First-principles data

tetragonal HfMnNiTi (P4mm)
functional: GGA-PBEsol
remark: without LO-TO splitting
highest optical phonon frequency at Γ: 314 1/cm

Sr3InO (Pm-3m)
functional: LDA
remark: without LO-TO splitting
highest optical phonon frequency at Γ: 240 1/cm

trigonal CTi2 (P-3m1)
functional: HSE06
remark: without LO-TO splitting
highest optical phonon frequency at Γ: 641 1/cm

hexagonal Ba4O9Sb2 (P63/mmc)
functional: r²SCAN
remark: has imaginary modes; without LO-TO splitting
highest optical phonon frequency at Γ: 763 1/cm

monoclinic K2O11Sb4 (C2/m)
functional: r²SCAN
remark: without LO-TO splitting
highest optical phonon frequency at Γ: 849 1/cm

tetragonal CaCo2Zr (P4/mmm), at the lattice parameters of CaZrIr2
functional: HSE12
remark: doubtful; without LO-TO splitting
highest optical phonon frequency at Γ: 216 1/cm

SiS2 (P3221)
functional: LDA
remark: without LO-TO splitting
highest optical phonon frequency at Γ: 540 1/cm
observed: SiS2 (bulk chain structure of edge-sharing tetrahedra, Ibam): highest zone-centre phonon 630 cm⁻¹ (Raman)

tetragonal OS2SbY (P4/nmm)
functional: rVV10
remark: without LO-TO splitting
highest optical phonon frequency at Γ: 515 1/cm

trigonal BaF6NiSr (P-31c)
functional: r2SCAN+U
remark: has imaginary modes; without LO-TO splitting
highest optical phonon frequency at Γ: 436 1/cm

half-Heusler GePtTi, uniaxial strain ε = +1% along [001]
functional: r²SCAN
remark: without LO-TO splitting
highest optical phonon frequency at Γ: 249 1/cm

monoclinic IrN2 (P21/c), +2.4% [010] uniaxial strain, lateral dimensions fixed
functional: HSE06
remark: without LO-TO splitting
highest optical phonon frequency at Γ: 947 1/cm

trigonal S2Se6Te2Ti5 (P3m1), -1% equibiaxial strain in (0001)
functional: rVV10
remark: without LO-TO splitting
highest optical phonon frequency at Γ: 348 1/cm

tetragonal ordered In0.25Ga0.75As (I-42m), at 6 GPa
functional: r²SCAN
remark: without LO-TO splitting
highest optical phonon frequency at Γ: 296 1/cm

rhombohedral CGaOY (R-3m), -4.5% [1-100] uniaxial strain, lateral dimensions fixed
functional: GGA-PBEsol
remark: without LO-TO splitting
highest optical phonon frequency at Γ: 678 1/cm

monoclinic ClCoTe (C2/m)
functional: rVV10
remark: without LO-TO splitting
highest optical phonon frequency at Γ: 261 1/cm

hexagonal InPtSc (P-62m)
functional: r²SCAN
remark: without LO-TO splitting
highest optical phonon frequency at Γ: 224 1/cm

orthorhombic ordered Sc0.875Ga0.125N (Cmmm)
functional: PET-OMat-S (machine-learned potential)
remark: without LO-TO splitting
highest optical phonon frequency at Γ: 627 1/cm

tetragonal Al2As3In4Sb3 (P-4m2)
functional: PET-MAD-S 1.6 (machine-learned potential)
remark: without LO-TO splitting
highest optical phonon frequency at Γ: 336 1/cm

δ-NW, shear strain of +1.5% between the [0001] and [1-100] directions
functional: HISS
remark: without LO-TO splitting
highest optical phonon frequency at Γ: 529 1/cm

tetragonal BaGa2Te4 (P4/nbm)
functional: r2SCAN+rVV10
remark: without LO-TO splitting
highest optical phonon frequency at Γ: 236 1/cm

tetragonal Hf2Si (I4/mcm), uniaxial strain ε = +1% along [110]
functional: r²SCAN
remark: without LO-TO splitting
highest optical phonon frequency at Γ: 347 1/cm

K2SnNbO6 (Fm-3m)
functional: GGA-PBEsol
remark: without LO-TO splitting
highest optical phonon frequency at Γ: 817 1/cm

orthorhombic ordered ZnS0.75Se0.25 (Pmm2)
functional: r²SCAN
remark: without LO-TO splitting
highest optical phonon frequency at Γ: 329 1/cm

Cd3Zn2Te5 (I-4m2)
functional: PET-OMAD-S (machine-learned potential)
remark: without LO-TO splitting
highest optical phonon frequency at Γ: 187 1/cm

hexagonal S2ScTl (P63/mmc)
functional: r²SCAN
remark: without LO-TO splitting
highest optical phonon frequency at Γ: 367 1/cm

MnCo2Ga3 (P4/mmm), -1.2% biaxial strain in the (110) plane
functional: PET-OMat-S (machine-learned potential)
remark: without LO-TO splitting
highest optical phonon frequency at Γ: 255 1/cm

beta-W, +0.75% equibiaxial strain in (001)
functional: HSE06
remark: without LO-TO splitting
highest optical phonon frequency at Γ: 249 1/cm

cubic Cs2I6Te (Fm-3m)
functional: GGA-PBEsol
remark: without LO-TO splitting
highest optical phonon frequency at Γ: 161 1/cm

tetragonal GeMoO6Sn (P42nm)
functional: r²SCAN
remark: without LO-TO splitting
highest optical phonon frequency at Γ: 780 1/cm

hübnerite (MnO4W)
functional: LDA
remark: without LO-TO splitting
highest optical phonon frequency at Γ: 768 1/cm
observed: highest zone-centre phonon 885 cm⁻¹ (wolframite, 298 K, highest Raman-active mode, Ag; infrared modes not listed, Raman spectroscopy)

tetragonal AgHfTi (P4/nmm)
functional: GGA-PBEsol
remark: without LO-TO splitting
highest optical phonon frequency at Γ: 281 1/cm

Zr3TiO8 (I-42m)
functional: r2SCANh
remark: without LO-TO splitting
highest optical phonon frequency at Γ: 761 1/cm